DFT results

HfZrCTe (P63mc) | DFT (r2SCAN) | interband ε2 (3 eV) 9.3 | interband ε2 (5 eV) 13
Zn2InGa6 (C2/m) | DFT (r2SCAN) | electrons per atom (filled shells, Ga 4s) 1.2 | band centre from the Fermi level (filled shells, Ga 4s) -5.96 eV | electrons per atom (filled shells, Ga 4p) 2.1 | band centre from the Fermi level (filled shells, Ga 4p) -3.82 eV
CuCdZnAlTe4 (I-4) | PBEsol, with HSE06's band energies | weighted electron mobility, the mobility times the density-of-states mass to the power 3/2 63 cm²/(V s) | electron mobility along c, where the crystal is tetragonal, trigonal or hexagonal 1300 cm²/(V s)
La3Mo4O16F (P-1), La vacancy, site 2i at 0.11 0.16 0.24 | r²SCAN with HSE06 band edges | zero phonon line (electron capture at charge +1) 2.89 eV | relaxation energy (electron capture at charge +1) 1.99 eV | emission peak if radiative (electron capture at charge +1) 0.90 eV | emission width at 300 K (electron capture at charge +1) 0.85 eV
NiCo2F6 (P42/mnm) | r²SCAN+U shifted to the HSE06 gap | refractive index at 589 nm (across c) 1.55 | refractive index at 589 nm (along c) 1.57
TaSeS (P2/m) | rVV10 | density of states within about 0.4 eV of the Fermi level 0.487 states/eV per atom
ScVO4 (P2/c) | DFT (PBEsol) | volume 10.0 Å³ per atom [lab value: ScVO4 (I41/amd): volume = 11.79 Å³/atom (296 K, diffraction)]
K2SnBi (Pbcm) | r²SCAN+rVV10 | states at the Fermi level per eV per atom of its element (Sn 5s) 0.040 | states at the Fermi level per eV per atom of its element (Sn 5p) 0.37 | states at the Fermi level per eV per atom of its element (Bi 6s) 0.009 | states at the Fermi level per eV per atom of its element (Bi 6p) 0.14
VO (Pmmn) | r²SCAN+U and HSE06 | electronic permittivity 5.51 | ionic permittivity 4.76 | refractive index 2.35 | birefringence 0.112 | reflectance below the gap 0.162 | electronic polarisability 2.87 Å³ per formula unit
Ti2GaN(0001) [P63/mmc] on top of OsAs2(001) [Pnnm], lattice match 2 | r²SCAN+rVV10 with HSE06 band edges (remark: this method failed a lab check: a barrier's change between two metals on one substrate) | electron barrier 0.936 eV | hole barrier 0.318 eV
olivine LiNiPO4 | PBE+D3 (remark: D3 may have made this false) | formation energy -1.90 eV per atom
I4/mcm W5Si3(100) on Pbca HfO2(001) | r²SCAN+rVV10 (remark: this method failed a lab check: work of separation) | work of separation 1.59 J/m²
CsAgO (I4/mmm), V_{O} defect | r²SCAN+rVV10 with HSE06 band edges (remark: further charges may be stable) | emission width at 300 K (electron capture at charge +1) 0.33 eV
BaInAl (C2/m) | DFT (r2SCAN) | elastic constant (C11) 85.2 GPa | elastic constant (C12) 20.6 GPa | elastic constant (C13) 13.0 GPa | elastic constant (C22) 72.6 GPa | elastic constant (C23) 17.0 GPa | elastic constant (C33) 75.2 GPa
ordered Sr0.5Ca0.5Se2 (P4/nbm) | BLYP+D3 | mean electron effective mass 0.40 electron masses
Cd4Te3S (Pmm2), Tm on Cd's site, site 1b at 0 0.5 0.06 | r²SCAN+rVV10 with HSE06 band edges (remark: 4f levels left out) | transition level above valence band (+1/0) 1.33 eV | transition level below conduction band (+1/0) 0.02 eV
YCuMo2O8 (P1) | DFT (r2SCAN) | calculated least direct gap 1.12 eV
Na2Yb(CO3)2F (C2/c) | DFT (r2SCAN) | other spins edge below the valence band top 0.09 eV | other spins edge above the conduction band bottom 4.80 eV
Ca2In5Sn (Pbam) | DFT (r2SCAN) | colour CIELAB (L*) 92 | colour CIELAB (a*) 0.00 | colour CIELAB (b*) 1 | colour CIELAB (C*) 1
Pd2B (Pnnm) | DFT (r2SCAN) | nearest neighbours (Pd–B) 2.11 Å
D022 VPd3, (001) surface plane, half a plane of Pd termination above VPd | DFT (r2SCAN) | surface energy 1.97 J/m²
RhPS (P213) | DFT (r2SCAN) | vibrational free energy (50 K) 57 meV/atom | vibrational free energy (100 K) 56 meV/atom | vibrational free energy (200 K) 48 meV/atom | vibrational free energy (298 K) 32 meV/atom | vibrational free energy (600 K) -56 meV/atom | vibrational free energy (1000 K) -229 meV/atom
NaSnBi (P63mc) | DFT (PBEsol) | density of states within about 0.2 eV of the Fermi level 0.133 states/eV per atom
ScHf5P6 (C2/m) | DFT (r2SCAN) (remark: metallic, and in good metals electrons carry most of the heat) | bulk over shear modulus 1.67 | longitudinal sound speed 5.45 km/s | transverse sound speed 3.14 km/s | mean sound speed 3.49 km/s | Debye temperature 397 K | minimum lattice thermal conductivity 0.95 W/(m K)
Ba2AgSbO6 (I4/m), holes | r²SCAN with spin–orbit coupling (remark: The undoped crystal's own electrons and holes change the coefficient by 10 μV/K or more up to 10¹⁸ per cm³ at 600 K and up to 10²⁰ at 900 K, and the second set's often at heavier doping and lower temperature too. Those values, of which some even have their sign reversed, hang on the gap, and on giving electrons and holes the same relaxation time. r2SCAN usually makes a gap too narrow. HSE06 gives these bands a gap of 1.86 eV) | Seebeck coefficient at 900 K (doping 1e+18 per cm³) -158 μV/K | Seebeck coefficient at 900 K (doping 1e+19 per cm³) 210 μV/K | Seebeck coefficient at 900 K (doping 1e+20 per cm³) 482 μV/K | Seebeck coefficient at 900 K (doping 1e+21 per cm³) 297 μV/K
BaTeO2(SO4) (P21) | DFT (r2SCAN) | volume 15.9 Å³ per atom
Mo6PtGa (Pm-3) | DFT (r2SCAN) | states at Fermi level with spin-orbit coupling 0.61 per eV per atom
NaRaPO4 (P3m1) | DFT (r2SCAN) | nearest neighbours (P–O) 1.53 Å | nearest neighbours (Na–O) 2.27 Å | nearest neighbours (Ra–O) 2.71 Å
Cs3Fe2Cl9 (P-3m1) | r²SCAN+U+rVV10 | mean Bader basin volume (Cs) 34.0 Å³ | mean Bader basin volume (Fe) 9.6 Å³ | mean Bader basin volume (Cl) 29.2 Å³
InAlSe3 (R3m) | DFT (LDA) | calculated band gap 0.82 eV
Ca5Ge3 (I4/mcm), (101) surface plane, half a plane of Ca termination above Ca and Ge | DFT (r2SCAN) | work function 2.98 eV
BaPt(CN)4·4H2O (C2/c) | r²SCAN+rVV10 | electron mass (along c) 0.15 m_e | electron mass (along b) 13 m_e | electron mass (normal to the bc plane) 15 m_e